{"compound": "B6As(10-11) on top of Si(110)", "method": "r2SCAN+rVV10 with HSE06 band edges", "valence offset (film less substrate) [eV]": -1.31, "conduction offset (film less substrate) [eV]": 0.96}
{"compound": "spinel Mg2GeO4", "system": "Cl at the O position (Cl_O)", "method": "DFT-HSE06", "remark": "further charges may be stable", "transition level above valence band (+1/-1) [eV]": 4.33, "transition level below conduction band (+1/-1) [eV]": 0.89}
{"compound": "Cu7Ag", "space_group": "C2/m", "method": "DFT-r2SCAN", "resistivity times mean free path along worst axis [×10⁻¹⁶ Ω m²]": 7.76}
{"compound": "TiIrF5", "space_group": "P-3m1, trigonal", "method": "r2SCAN+U", "net magnetic moment [μB per atom]": 0.00}
{"compound": "Ca2AgZn5", "space_group": "Cmcm, orthorhombic", "method": "DFT-r2SCAN", "resistivity times mean free path along worst axis [×10⁻¹⁶ Ω m²]": 22.8}
{"compound": "CuInSnS4", "space_group": "Imma", "method": "DFT-r2SCAN", "static dielectric constant": 14.1}
{"compound": "HfMn", "space_group": "C2/m, monoclinic", "method": "DFT-r2SCAN", "remark": "the magnetic order is undecided", "largest atomic moment [μB]": 3.27, "magnetisation [T]": 0.17, "size of the spin polarisation at Fermi level [%]": 12}
{"compound": "FeNi2Pt9", "space_group": "P4/mmm, tetragonal", "method": "DFT-r2SCAN", "electrons per atom (filled shells, Fe 3d)": 6.4, "band centre from the Fermi level (filled shells, Fe 3d) [eV]": -4.13, "electrons per atom (filled shells, Ni 3d)": 8.7, "band centre from the Fermi level (filled shells, Ni 3d) [eV]": -1.95, "electrons per atom (filled shells, Pt 5d)": 9.0, "band centre from the Fermi level (filled shells, Pt 5d) [eV]": -3.67}
{"compound": "Ni(ClO4)2", "space_group": "R-3, rhombohedral", "method": "r2SCAN+rVV10", "Curie Weiss temperature [K]": 5.9}
{"compound": "Mn5Co6As", "space_group": "Immm", "method": "DFT-r2SCAN", "field gradient Vzz (As) [×10²¹ V/m²]": -0.57, "field gradient's asymmetry (As)": 0.18, "quadrupole coupling size (As) [MHz]": 4.25, "highest NQR line (As) [MHz]": 2.14}
{"compound": "La6AlInC2", "space_group": "Fm-3m", "method": "OFR2", "remark": "doubtful: the cell and its end members may not have kept one structure", "energy of mixing from La3AlC and La3InC in the Pm-3m structure [meV/atom]": 0.406}
{"compound": "InRhF6", "space_group": "C2/m, monoclinic", "method": "r2SCAN+rVV10", "rms displacement at 298 K (In, a) [Å]": 0.072, "rms displacement at 298 K (In, b) [Å]": 0.148, "rms displacement at 298 K (In, c) [Å]": 0.077, "rms displacement at 298 K (Rh, a) [Å]": 0.073, "rms displacement at 298 K (Rh, b) [Å]": 0.101, "rms displacement at 298 K (Rh, c) [Å]": 0.071}
{"compound": "Ba2B2O5", "space_group": "P21/c, monoclinic", "system": "300 K", "method": "DFT-r2SCAN", "median free path (heat carriers) [nm]": 25, "median speed (heat carriers) [km/s]": 2.2, "median lifetime (heat carriers) [ps]": 10}
{"compound": "Dy(SeO3)Cl", "space_group": "Pnma, orthorhombic", "method": "DFT-r2SCAN", "field gradient Vzz (Se) [×10²¹ V/m²]": -36.1, "field gradient's asymmetry (Se)": 0.17, "field gradient Vzz (Cl) [×10²¹ V/m²]": 5.31, "field gradient's asymmetry (Cl)": 0.33, "quadrupole coupling size (Cl) [MHz]": 10.5, "highest NQR line (Cl) [MHz]": 5.34}
{"compound": "film of RuO2(110) on Lu2Si2O7(010), lattice match 2", "method": "r2SCAN+rVV10", "remark": "this method failed a lab check: work of separation", "work of separation [J/m²]": 0.844}
{"compound": "Li2O", "space_group": "P-62m", "method": "r2SCAN, harmonic", "lowest optical phonon at Γ (negative if imaginary) by r2SCAN [cm⁻¹]": 97, "highest phonon at Γ without the LO shift by r2SCAN [cm⁻¹]": 702, "lowest phonon among the waves that double the cell (negative if imaginary) by r2SCAN [cm⁻¹]": 112, "most imaginary phonon (negative, or 0 if there is none) by r2SCAN [cm⁻¹]": 0, "top of the phonon spectrum by r2SCAN [cm⁻¹]": 749, "mean phonon frequency by r2SCAN [cm⁻¹]": 413, "lab value": "Li2O (antifluorite, Fm-3m): highest zone-centre phonon = 520 cm⁻¹ (powder, Raman spectroscopy)"}
{"compound": "InAlB2P4", "space_group": "Pmm2, orthorhombic", "system": "neutral P monovacancy (V_P) (site 1 of 3), 32-site supercell, all Δμ = 0 relative to the elemental phases", "method": "DFT-HSE06", "remark": "doubtful: it includes the strain energy of another functional's geometry", "formation energy [eV]": 2.85}
{"compound": "CaAl7", "space_group": "Fm-3m, cubic", "method": "DFT-r2SCAN", "mean Bader charge (Ca) [e]": 1.08, "mean Bader charge (Al) [e]": -0.15}
{"compound": "Mg4ZnSe5", "space_group": "R3m, rhombohedral", "method": "a hybrid's calculation of manganese's light (HSE06 ΔSCF on r2SCAN+U's structure, scaled to measurement)", "energy of Mn²⁺'s emission [eV]": 2.2}
{"compound": "ScRuSi", "space_group": "P-62m, hexagonal", "method": "DFT-r2SCAN", "highest phonon frequency [cm-1]": 445, "mean phonon frequency [cm-1]": 250, "Debye temperature of the mean phonon frequency [K]": 480, "widest phonon gap [cm-1]": 0, "zero point energy [meV/atom]": 46.6, "isochoric specific heat at 298 K [J/(g K)]": 0.376, "lab value": "ScRuSi (orthorhombic Co2P-type (TiNiSi-type), Pnma): Debye temperature = 388 K (calorimetric, low-temperature specific heat)"}
{"compound": "Ce2Ta2C3", "space_group": "C2/m, monoclinic", "method": "DFT-r2SCAN", "bulk modulus [GPa]": 179}
{"compound": "BaCuAlP2", "space_group": "Cmme, orthorhombic", "method": "DFT-r2SCAN", "nearest neighbours (Cu–P) [Å]": 2.19, "nearest neighbours (Al–P) [Å]": 2.40, "nearest neighbours (Ba–P) [Å]": 3.30}
{"compound": "Sc4Si3Ge", "space_group": "Cm, monoclinic", "method": "DFT-PBEsol", "volume [Å³ per atom]": 17.9}
{"compound": "Sc2Rh5ZnGe2", "space_group": "P4/mbm", "method": "DFT-r2SCAN", "reflectance (450 nm) [%]": 47, "reflectance (550 nm) [%]": 54, "reflectance (633 nm) [%]": 58, "reflectance (650 nm) [%]": 59}